Computed values

## InGa5P3Sb3 (space group P3m1), lattice fixed to that of InAl5P3Sb3
MACE-MPA-0 (machine-learned potential) results
lowest optical phonon at the zone centre (negative if imaginary): 25.81 cm⁻¹

## CaMgPH (space group R-3m), +2% biaxial strain in the (11-20) plane, other dimensions held
r2SCAN results
lowest optical phonon at the zone centre (negative if imaginary): 113.7 cm⁻¹

## α-cristobalite GeO2 (space group P41212), +2% biaxial strain in the (110) plane
r2SCAN results
lowest optical phonon at the zone centre (negative if imaginary): 69.69 cm⁻¹
mean electronic relative permittivity: 2.734
long-wavelength refractive index (mean over directions): 1.653
lab value: unstrained GeO2 (P42/mnm): electronic permittivity 4.1 (in the basal plane); unstrained GeO2 (amorphous): refractive index 1.607 (at 589 nm)

## CsAgTe (space group P63/mmc)
SevenNet-0 (machine-learned potential) results
lowest optical phonon at the zone centre (negative if imaginary): 22.45 cm⁻¹

## ordered SnS0.75Te0.25 (space group C2/m)
PBEsol results
lowest optical phonon at the zone centre (negative if imaginary): -39.12 cm⁻¹

## wolframite indium orthoniobate, shear strain of +3% between the [100] and [010] directions
PET-MAD-S 1.6 (machine-learned potential) results
lowest optical phonon at the zone centre (negative if imaginary): 114.7 cm⁻¹

## HgZnSn2Sb4 (space group I-4)
LDA results
lowest optical phonon at the zone centre (negative if imaginary): 31.82 cm⁻¹

## MgHf4N5 (space group I4/m)
MACE-MPA-0 (machine-learned potential) results
lowest optical phonon at the zone centre (negative if imaginary): 88.58 cm⁻¹